ordered InBr₀.₅Cl₀.₅ (Amm2) by r2SCAN+rVV10 → volume 29.7 Å³/atom
K₃TaPo₄ (I4̄3m) by r2SCAN+rVV10 → volume 40.0 Å³/atom
Ho₃As₂S (Immm) by DFT-r2SCAN → volume 22.9 Å³/atom
HgN2I2 (C2/m) by r2SCAN+rVV10 → volume 31.1 Å³/atom
CaPdAlSi₂ (I4̄m2), +1.2% biaxial strain in the (100) plane by DFT-r2SCAN → volume 17.8 Å³/atom
ScNiSn (F-43m) by vdW-DF3-opt1 → volume 18.7 Å³/atom [experiment: ScNiSn (Pnma): volume = 18.03 Å³/atom (diffraction)]
Sr2V0.25Ir0.75O4 (I4/mmm), random alloy by r2SCAN+U → volume 13.6 Å³/atom
Tl₃(SO₄)F (P4̄3m) by DFT-r2SCAN → volume 19.3 Å³/atom